DFT results

formula, symmetry, case, method, remark, result, experiment
NiO₇P₂, P2₁, -, r2SCAN+U, -, elastic stiffness C46 -28.3 GPa, -
Ca₂O₂Sb₂Se₃, C2/m, -, HSE06 with spin–orbit coupling, -, smallest principal value of intrinsic σ/τ at 300 K 2e-06 ×10¹⁸ per Ω m s; smallest principal value of intrinsic σ/τ at 600 K 0.0023 ×10¹⁸ per Ω m s; smallest principal value of intrinsic σ/τ at 900 K 0.032 ×10¹⁸ per Ω m s, -
(H₃O)₂MgZr₂(SO₄)₆·2H₂O, P1, -, r2SCAN+rVV10, -, distance to the convex hull 54 meV/atom; E_coh per atom 4.57 eV atom⁻¹; ρ_calc 2.68 g/cm^3, -
Rb2Mn(HPO4)(H2PO4)F2, P21, -, r2SCAN+U, -, principal EFG component Vzz at the Mn site -3.10 ×10²¹ V/m²; Mn quadrupolar asymmetry parameter ηQ 0.50; absolute value of the nuclear quadrupole coupling constant of manganese 24.7 MHz; highest ν_NQR(Mn) 7.10 MHz, -
H₆Mg₂Ru, Fm3̄m, uniaxial strain ε = +2% along [111], WC, doubtful, reciprocal of the direction-averaged inverse hole effective mass 8.122 m_0, -
CdO₂Zn, I4̄2d, -, hybrid DFT (HSE06), -, calculated band gap Eg 1.48 eV, -
Fe₆Pd₅Pt, Immm, -, DFT (r2SCAN), -, cell volume per atom 13.7 Å3/atom, -
O₂Ti-B, -, -, DFT (r2SCAN), -, compression modulus 199 GPa, O2Ti (P42/mnm): bulk modulus 213 GPa (Hill average of measured elastic constants)
Hf₃Rh₄Ru, Pbam, -, r2SCAN+DMFT at 600 K with a fixed double counting, -, share of the density of states projected onto magnetic ions at the poorer gap edge in dynamical mean-field theory (0 if there is no gap or a wide band sets it) 0.00 %, -
Ta3Rh2Pt3, Immm, -, DFT (r2SCAN), -, elastic stiffness C44 130 GPa; elastic stiffness C55 144 GPa; elastic stiffness C66 158 GPa, -
Ni5GaSe2, I4/mmm, -, r2SCAN+rVV10, -, elastic stiffness C11 162 GPa; elastic stiffness C12 33.8 GPa; elastic stiffness C13 32.3 GPa; elastic stiffness C33 61.3 GPa; elastic stiffness C44 23.3 GPa; elastic stiffness C66 77.5 GPa, -
BiHgRbTe₃, Cmcm, -, r2SCAN+rVV10, -, absolute value of the nuclear quadrupole coupling constant of bismuth 151 MHz; highest ν_NQR(Bi) 25.2 MHz, -
As₃In₄Sb, R3m, -, PET-OMAD-S (machine-learned potential), -, frequency of the lowest Γ-point optical mode (negative values denote imaginary frequencies) 29.11 cm⁻¹, -
AlAsBa₂Bi, P2₁/m, -, r2SCAN+rVV10, -, lightness (L*) 62; CIE 1976 a* coordinate 0.00; b* coordinate in CIELAB colour space -7; metric chroma C*ab 7, -
TbScO3, Pnma, -, r2SCAN shifted to the HSE06 gap, 4f levels left out, photon energy hν at the 1 per micron onset of direct absorption 6.44 eV; calculated blueshift of the absorption onset from the bandgap 0.09 eV; photon energy hν at the 10 per micron onset of direct absorption 6.70 eV; α_dir(589 nm) 0.00 per μm; photovoltaic efficiency limit of a 0.5 μm film from direct optical transitions 0.0 %, -
NaS₄TaTl₂, Pmn2₁, -, r2SCAN+rVV10, -, cell volume per atom 29.3 Å3/atom, -